Simulation summary

- AgInSn3 in #12, 119Sn Mössbauer resonance: r2SCAN average isomer shift relative to CaSnO3 or SnO2 2.71 mm/s
- Sr3Fe2TiO9 in #164: r2SCAN+U elastic constant C11 315 GPa, elastic constant C12 98.2 GPa, elastic constant C13 92.0 GPa, elastic constant C33 324 GPa, elastic constant C44 98.1 GPa, elastic constant C14 10.2 GPa
- Ge2IBr3 in #12: r2SCAN+rVV10 Ge 4s electron count per atom (filled states) 2.0, VBM-referenced center of mass of the occupied Ge 4s partial DOS -6.29 eV, Ge 4p electron count per atom (filled states) 1.7, I 5p electron count per atom (filled states) 5.1, VBM-referenced center of mass of the occupied I 5p partial DOS -1.98 eV, Br 4p electron count per atom (filled states) 5.3
- C14 Laves phase Mo2Ni3Si: r2SCAN volume 12.0 Å³ per atom
- MnNi6Al(113) slab in #123: r2SCAN work function 4.57 eV
- YAg4Al8 in #139: r2SCAN N(E_F) 0.26 per eV per atom
- Mg3BeAl8O16 in P63mc: r2SCAN shifted to the HSE06 gap ordinary refractive index at 589 nm 1.69, index of refraction along c at a wavelength of 589 nm 1.68; vs experimental value: refractive index = 1.721 (taaffeite, at 589 nm, in the basal plane), refractive index = 1.7182 (taaffeite, single crystal, at 589 nm, along c, natural gemstone 1)
- amorphous Sn–Zn–Mg–In–O (21.3 at.% Sn, 8.1 at.% Zn, 6.6 at.% Mg, 2.7 at.% In and 61.3 at.% O): r2SCAN+rVV10 (remark: a learned potential made the glass) dens. 5.978 g/cm^3, elastic modulus (E) 121.128 GPa, mean number of nearest neighbours around a cation 5.343, mean bond distance 2.053 angstrom, formation energy per atom -1.892 eV/atom
- HfZrCoIr in F-43m: r2SCAN closest Hf–Co contact distance 2.81 angstrom, closest Hf–Ir contact distance 2.81 angstrom, closest Zr–Co contact distance 2.81 angstrom
- Ac2TeSe in Fd-3m: r2SCAN+rVV10 net magnetization 0.00 μ_B/atom
- Sr2W2O7 in #15: r2SCAN+U crystallographic density D_x 7.30 g/cm^3, decomposition energy (negative if stable) 79 meV per atom
- Ge4SiC in #156, at p = 10 GPa: r2SCAN density of electronic states g(E) within roughly 0.2 eV on either side of the Fermi level 0.137 states/eV per atom
- YRuO4 in P21/c: r2SCAN splitting between the top valence band and the next same-spin band 0.00 eV
- spinel MnFe2O4 in #227: the RPA on the spins' coupling (on r2SCAN+U's orbitals) FM stabilisation energy in the random-phase approximation (RPA) -161 meV per magnetic atom, J_RPA for the M–X–M superexchange path -20.2 meV
- TiS in #187: r2SCAN volume 14.8 Å³ per atom; vs experimental value: TiS (R-3m): volume = 14.86 Å³/atom (diffraction)
- alpha-SnO in P4/nmm, Nd on Sn's site, in the growth that favours it most: r2SCAN+rVV10 with HSE06 band edges (remark: further charges may be stable) formation energy with the Fermi level at midgap 1.84 eV